Simulation summary

formula, symmetry, method, result, measured
NaSrAs, Pnma, r²SCAN+rVV10, wavenumber of the lowest optical phonon at the Γ point 68 cm⁻¹; highest phonon frequency at Γ with the non-analytical term correction 222 cm⁻¹, -
CsLiHf2S5, Cmcm, r²SCAN+rVV10, wavenumber of the lowest optical phonon at the Γ point 37 cm⁻¹; highest phonon frequency at Γ with the non-analytical term correction 517 cm⁻¹, -
PbTiO3, Cmcm, r²SCAN+rVV10, wavenumber of the lowest optical phonon at the Γ point -100 cm⁻¹; highest phonon frequency at Γ with the non-analytical term correction 725 cm⁻¹, -
Si(BO3)Cl, No. 2, r²SCAN+rVV10, wavenumber of the lowest optical phonon at the Γ point 35 cm⁻¹; highest phonon frequency at Γ with the non-analytical term correction 1460 cm⁻¹, -
antiperovskite Mg3BiN, -, r²SCAN+rVV10, wavenumber of the lowest optical phonon at the Γ point 146 cm⁻¹; highest phonon frequency at Γ with the non-analytical term correction 502 cm⁻¹; mean infrared-active phonon frequency 190 cm⁻¹, -
perovskite MnTiO3, -, r2SCAN, wavenumber of the lowest optical phonon at the Γ point -100 cm⁻¹; ω_max(Γ) without LO-TO splitting 767 cm⁻¹, "MnTiO3 (ilmenite, R-3): highest zone-centre phonon 684 cm⁻¹ (ceramic, 300 K, Raman spectroscopy)"
Cs2TeSe2, Imm2, r²SCAN+rVV10, wavenumber of the lowest optical phonon at the Γ point 26 cm⁻¹; highest phonon frequency at Γ with the non-analytical term correction 197 cm⁻¹; mean infrared-active phonon frequency 71 cm⁻¹, -
Pb3Br4Cl10, No. 12, r²SCAN+rVV10, wavenumber of the lowest optical phonon at the Γ point -14 cm⁻¹; highest phonon frequency at Γ with the non-analytical term correction 311 cm⁻¹, -
KICl4, No. 140, r²SCAN+rVV10, wavenumber of the lowest optical phonon at the Γ point 51 cm⁻¹; highest phonon frequency at Γ with the non-analytical term correction 313 cm⁻¹, -
tetragonal Na3PS4, P-421c, r²SCAN+rVV10, wavenumber of the lowest optical phonon at the Γ point 32 cm⁻¹; highest phonon frequency at Γ with the non-analytical term correction 563 cm⁻¹; mean infrared-active phonon frequency 112 cm⁻¹, -
BaSe3, No. 113, r²SCAN+rVV10, wavenumber of the lowest optical phonon at the Γ point 63 cm⁻¹; highest phonon frequency at Γ with the non-analytical term correction 254 cm⁻¹, -
Cs2Ga18Se19, No. 174, r²SCAN+rVV10, wavenumber of the lowest optical phonon at the Γ point 26 cm⁻¹; highest phonon frequency at Γ with the non-analytical term correction 309 cm⁻¹, -
Li3Ir, Fm-3m, r2SCAN, wavenumber of the lowest optical phonon at the Γ point 227 cm⁻¹; ω_max(Γ) without LO-TO splitting 428 cm⁻¹, -
wurtz-stannite Cu2CdSiS4, -, r²SCAN+rVV10, wavenumber of the lowest optical phonon at the Γ point 50 cm⁻¹; highest phonon frequency at Γ with the non-analytical term correction 543 cm⁻¹, -
LiLuTe2, R-3m, r²SCAN+rVV10, wavenumber of the lowest optical phonon at the Γ point 96 cm⁻¹; highest phonon frequency at Γ with the non-analytical term correction 283 cm⁻¹; mean infrared-active phonon frequency 131 cm⁻¹, -
YMnH8, No. 225, PBEsol, wavenumber of the lowest optical phonon at the Γ point -1060 cm⁻¹; ω_max(Γ) without LO-TO splitting 1934 cm⁻¹, -
Na2PtS2, No. 36, r²SCAN+rVV10, wavenumber of the lowest optical phonon at the Γ point 31 cm⁻¹; highest phonon frequency at Γ with the non-analytical term correction 361 cm⁻¹, -
PbBe2(PO4)2, No. 14, r²SCAN+rVV10, wavenumber of the lowest optical phonon at the Γ point 53 cm⁻¹; highest phonon frequency at Γ with the non-analytical term correction 1220 cm⁻¹, -
ZnIr2Se4, No. 227, r²SCAN+rVV10, wavenumber of the lowest optical phonon at the Γ point 89 cm⁻¹; highest phonon frequency 254 cm⁻¹, -
LiSiBO4, I-4, r²SCAN+rVV10, wavenumber of the lowest optical phonon at the Γ point 275 cm⁻¹; highest phonon frequency at Γ with the non-analytical term correction 1186 cm⁻¹, -
Tl3InCl4, No. 25, r²SCAN+rVV10, wavenumber of the lowest optical phonon at the Γ point 11 cm⁻¹; highest phonon frequency at Γ with the non-analytical term correction 197 cm⁻¹; mean infrared-active phonon frequency 28 cm⁻¹, -
CaY5P4, No. 164, PBEsol, wavenumber of the lowest optical phonon at the Γ point 53 cm⁻¹; ω_max(Γ) without LO-TO splitting 317 cm⁻¹; vibrational frequency of calcium moving in phase with its own copies 83 cm⁻¹, -
KLuF4, No. 63, r²SCAN+rVV10, wavenumber of the lowest optical phonon at the Γ point 6 cm⁻¹; highest phonon frequency at Γ with the non-analytical term correction 567 cm⁻¹, -
Sc2ZrO5, No. 2, r2SCAN, wavenumber of the lowest optical phonon at the Γ point 110 cm⁻¹; mean infrared-active phonon frequency 226 cm⁻¹, -